Simulation summary

PBEsol predicts that δ-H2Nb (uniaxial [001] strain of +2.4%) has an electrical resistivity at 300 K of 12.0 μΩ·cm.

PBEsol predicts that Ag5Sr [P6/mmm] has an electrical resistivity at 300 K of 7.0 μΩ·cm.

r2SCAN predicts that C15 LaRh2 has an electrical resistivity at 300 K of 27.2 μΩ·cm.

r2SCAN gives L10 PdAu [P4/mmm] an electrical resistivity at 300 K of 2.7 μΩ·cm. Measurements on PdAu (alloy, Fm-3m) find a resistivity of 23.53 μΩ cm (293 K, recommended value from a critical evaluation of measurements).

r2SCAN predicts that K [Im-3m] (at 2 GPa) has an electrical resistivity at 300 K of 2.3 μΩ·cm. In the lab, K (bcc, Im-3m) at ambient pressure shows a resistivity of 7 μΩ cm.

PBEsol gives Al3Sc [Pm-3m] (in the unit cell of ScPt3) an electrical resistivity at 300 K of 4.6 μΩ·cm.

r2SCAN gives CMo2N2Nb [P-6m2] an electrical resistivity at 300 K of 15.3 μΩ·cm.

r2SCAN predicts that hexagonal MoP has an electrical resistivity at 300 K of 11.1 μΩ·cm.

r2SCAN gives fcc Ir [Fm-3m] (at 5 GPa) an electrical resistivity at 300 K of 4.4 μΩ·cm. Experiment gives Ir (fcc, Fm-3m) at ambient pressure a resistivity of 5.1 μΩ cm (293 K).

r2SCAN predicts that CMoNbSi [P3m1] (remark: doubtful) has an electrical resistivity at 300 K of 133.2 μΩ·cm.

PBEsol predicts that NbNi3 [P63/mmc] has an electrical resistivity at 300 K of 25.2 μΩ·cm.

r2SCAN gives AlB2-type B2Zr (at 10 GPa) an electrical resistivity at 300 K of 4.4 μΩ·cm. When B2Zr (AlB2 type, P6/mmm) at ambient pressure is measured, the resistivity is 9.2 μΩ cm (293 K).

PBEsol gives hcp Y (+1.5% (11-20) biaxial strain, out-of-plane dimension fixed) an electrical resistivity at 300 K of 52.9 μΩ·cm. In experiments on unstrained Y (α, P63/mmc), the resistivity is 55 μΩ cm (298 K).

PBEsol predicts that B1 SbSc (+1% (110) biaxial strain, out-of-plane dimension fixed) has an electrical resistivity at 300 K of 16.4 μΩ·cm.

r2SCAN predicts that AlC2Nb [P-6m2] (remark: doubtful) has an electrical resistivity at 300 K of 69.8 μΩ·cm.

r2SCAN predicts that Ti [P6/mmm] has an electrical resistivity at 300 K of 56.9 μΩ·cm. Measurements on Ti (P63/mmc) find a resistivity of 42 μΩ cm (bulk).

r2SCAN predicts that B2 MgAg [Pm-3m] (at 10 GPa) has an electrical resistivity at 300 K of 2.8 μΩ·cm. Experiment gives MgAg (Pm-3m) at ambient pressure a resistivity of 4.873 μΩ cm.

r2SCAN predicts that Ca3H9Rh2 [P-3m1] has an electrical resistivity at 300 K of 60.1 μΩ·cm.

PBEsol gives Nb [Im-3m] (remark: doubtful) an electrical resistivity at 300 K of 16.3 μΩ·cm. Experiment gives it a resistivity of 13 μΩ cm (bcc, 293 K).

PBEsol predicts that ScSbTe [P4/nmm] has an electrical resistivity at 300 K of 22.8 μΩ·cm.

PBEsol predicts that ScSe [P63/mmc] has an electrical resistivity at 300 K of 34.3 μΩ·cm.

r2SCAN gives MgY [Pm-3m] (in the unit cell of YZn) an electrical resistivity at 300 K of 46.1 μΩ·cm.

r2SCAN gives TiNbC2 [P4/mmm] an electrical resistivity at 300 K of 18.5 μΩ·cm.

PBEsol gives LaAl2Ge2 [P-3m1] an electrical resistivity at 300 K of 21.7 μΩ·cm.